Crystal	Symmetry	Case	expt.	Method	Remark	Result
InKP	C2/m	-	-	r2SCAN+rVV10	-	E_form -0.5 eV atom⁻¹
MgMoO4·H2O	P-1	v_H defect, 2i site, fractional coordinates 0.42, 0.91, 0.81, growth regime where this defect forms most readily	-	r2SCAN with HSE06 band edges	-	energy of formation for net charge +3 with the electron chemical potential at the VBM -0.04 eV; energy of formation for net charge +2 with the electron chemical potential at the VBM -0.33 eV; energy of formation for net charge +1 with the electron chemical potential at the VBM 0.32 eV; energy of formation for net charge 0 with the electron chemical potential at the VBM 2.08 eV; energy of formation for net charge -1 with the electron chemical potential at the VBM 4.36 eV
CuIn5	P4/mmm	-	-	optB88-vdW	doubtful	density of electronic states g(E) within roughly 0.2 eV on either side of the Fermi level 0.428 states/eV per atom
LuO6SbSr2	C2/m	-	-	HSE06	-	calculated energy gap 5.5 eV
Eu2PbSnTe4	P4/mmm	-	-	r2SCAN+rVV10	-	Sn–Te nearest-neighbor distance 3.21 angstrom; Eu–Te nearest-neighbor distance 3.24 angstrom; Pb–Te nearest-neighbor distance 3.24 angstrom
CuInTiSe3	Cmcm	-	-	r2SCAN	-	principal component of the electric field gradient at the copper site -0.24 ×10²¹ V/m²; copper electric field gradient (EFG) asymmetry parameter 0.74; magnitude of the Cu quadrupole coupling constant 1.28 MHz; highest Cu NQR frequency 0.695 MHz; principal component of the electric field gradient at the indium site -1.55 ×10²¹ V/m²; indium electric field gradient (EFG) asymmetry parameter 0.03
(100)-oriented BiFS2Sr surface	P4/nmm	top layer BiFS2Sr, then BiFS2Sr	-	r2SCAN+rVV10	-	onset of empty surface states below the bulk CB edge 0.36 eV; isotropic part of the surface stress tensor (positive for tension) 0.2 N/m
BaN2Si	I-42d	-	BaN2Si (Cmce): band gap = 4.1 eV (powder, diffuse reflectance)	HSE06	-	calculated lowest direct band-gap energy E_dir 3.652 eV
AgAs2Br	P3m1	-	-	r2SCAN+rVV10	-	energy above the hull (EAH) 45 meV per atom; cohesive energy (E_coh) 2.87 eV atom⁻¹; mass density 5.75 g/cc
As4Ga4SZn	R3m	-	-	HSE06	-	cell volume per atom 22 Å^3/atom
CrB2 (chromium diboride)	P6_3/mmc	spin-orbit: if heavy	-	r2SCAN	-	r2SCAN electron-phonon resistivity at 300 K in the lowest-resistivity direction, including any SOC correction 10.97 μΩ cm; ratio of worst-direction to best-direction resistivity in r2SCAN, after any SOC correction 3.19; resistivity due to phonon scattering at 77 K, calculated with Ziman's formula 0.95 μΩ cm; d ln ρe-ph/dT at T = 300 K (r2SCAN, SOC-corrected where applicable) 0.496 % per K; Drude momentum relaxation time of electrons at 300 K in r2SCAN, with any spin-orbit coupling correction included 49.7 fs; unscreened free-carrier plasma energy (r2SCAN meta-GGA, any SOC correction included) 2.21 eV
C14H16CuN6S2	Cmc2_1	-	-	r2SCAN+rVV10 shifted to the HSE06 gap	-	RI at 589 nm (along a) 1.88; b-axis refractive index at 589 nm 1.82; refractive index for 589 nm light polarised parallel to the c-axis 1.75
B2MgO5Sr	P2_1/c	F_O defect, 4e (0.13, 0.18, 0.88)	-	HSE06	-	E(+1/−1) - E_VBM 4.73 eV; E_CBM - E(+1/−1) 1.90 eV
WMnNiAl	F-43m	+3% shear strain between [001] and [110]	-	PBEsol	-	lowest zone-centre optic mode frequency (negative when imaginary) 175.5 cm⁻¹
CdSe5Sn4	I4/m	-	-	SevenNet-l3i5 (machine-learned potential)	doubtful: the cell's symmetry or starting geometry may have kept it from a lower structure	lowest zone-centre optic mode frequency (negative when imaginary) -44.83 cm⁻¹
Ca3MgO4	Pmmm	hole carriers	-	HSE06 + SOC	-	(PF/τ)_max (300 K) 17 ×10¹⁰ W/(m K² s); (PF/τ)_max (600 K) 46 ×10¹⁰ W/(m K² s); (PF/τ)_max (900 K) 68 ×10¹⁰ W/(m K² s)
ClEuMoO4	P-1	-	-	r2SCAN	-	E_form -2.5 eV atom⁻¹
BaAu2SnSe4	I222	-	-	HSE06	-	calculated Eg^dir 1.23 eV; bandgap calculated with spin–orbit coupling (SOC) 1.20 eV; calculated direct band gap with SOC 1.20 eV
(101)-oriented B4Co2Ti surface	Immm	top layer Ti, then B	-	r2SCAN	-	work function 3.5 eV
CCo2HfSi	Cmcm	-	-	r2SCAN	-	principal component of the electric field gradient at the hafnium site 14.3 ×10²¹ V/m²; hafnium electric field gradient (EFG) asymmetry parameter 0.17; magnitude of the Hf quadrupole coupling constant 1169 MHz; highest Hf NQR frequency 250 MHz; principal component of the electric field gradient at the cobalt site 3.31 ×10²¹ V/m²; cobalt electric field gradient (EFG) asymmetry parameter 0.01
Mn2NbNi4Ta	P4/mmm	under uniaxial strain of +0.5% in the [001] direction	-	PBEsol+DMFT	-	maximum PM-phase persistent d-shell moment 2.129 Bohr magnetons; largest instantaneous d-shell moment m_inst 2.752 Bohr magnetons
cubic SRO	Pm-3m	-	-	r2SCAN	-	principal component of the electric field gradient at the strontium site 0.00 ×10²¹ V/m²; principal component of the electric field gradient at the ruthenium site 0.00 ×10²¹ V/m²; principal component of the electric field gradient at the oxygen site 10.4 ×10²¹ V/m²; oxygen electric field gradient (EFG) asymmetry parameter 0.00; magnitude of the O quadrupole coupling constant 6.47 MHz; highest O NQR frequency 1.94 MHz
Ca2Co2B2P4O16(OH)2·4H2O	P-1	-	-	r2SCAN+U	-	number of electrons in occupied 3d states per Co atom 7.2; VBM-referenced center of mass of the occupied Co 3d partial DOS -2.09 eV; number of electrons in occupied 1s states per H atom 0.4; VBM-referenced center of mass of the occupied H 1s partial DOS -7.56 eV; number of electrons in occupied 2p states per B atom 1.1; VBM-referenced center of mass of the occupied B 2p partial DOS -7.28 eV
CuHgIS	Pna2_1	-	-	r2SCAN+rVV10	-	average electron effective mass 0.25 mₑ
Ba2Nb2O7	C2/m	-	-	LDA	-	average electron effective mass 0.65 mₑ
CuPS3Tl	P2_1/c	hole carriers	-	r2SCAN + SOC	The holes are so heavy that they may hop rather than move in bands, which the calculation assumes	thermoelectric power at 300 K and a carrier density of 1e+18 cm⁻³ 723 uV/K; thermoelectric power at 300 K and a carrier density of 1e+19 cm⁻³ 525 uV/K; thermoelectric power at 300 K and a carrier density of 1e+20 cm⁻³ 327 uV/K; thermoelectric power at 300 K and a carrier density of 1e+21 cm⁻³ 129 uV/K
BrCu6LuO8	Fm-3m	-	-	r2SCAN	-	Cu–O nearest-neighbor distance 1.91 angstrom; Lu–O nearest-neighbor distance 2.28 angstrom; Cu–Br nearest-neighbor distance 3.24 angstrom
CaGa2S4	Cccm	-	CaGa2S4 (orthorhombic, Fddd): static permittivity = 15	r2SCAN	-	low-frequency dielectric constant 11
BNb2P	P6_3/mmc	-	-	r2SCAN	-	average interband contribution to Im(ε) in the 800–2500 nm range 33
Pd3ScSn2	Cmmm	-	-	r2SCAN	-	real part of the dielectric function at 633 nm -3.4; optical dielectric constant (imaginary part, 633 nm) 15
MgSeTeZn	R3m	T = 300 K	-	r2SCAN+rVV10	-	cubic force at classical thermal amplitudes (% of harmonic) 21; four-phonon percentage of the total scattering rate of heat-carrying phonons 16; percent of lattice heat conduction due to interband phonon tunneling 1
Hg3Y	P6_3/mmc	-	-	r2SCAN	-	incompressibility 70 GPa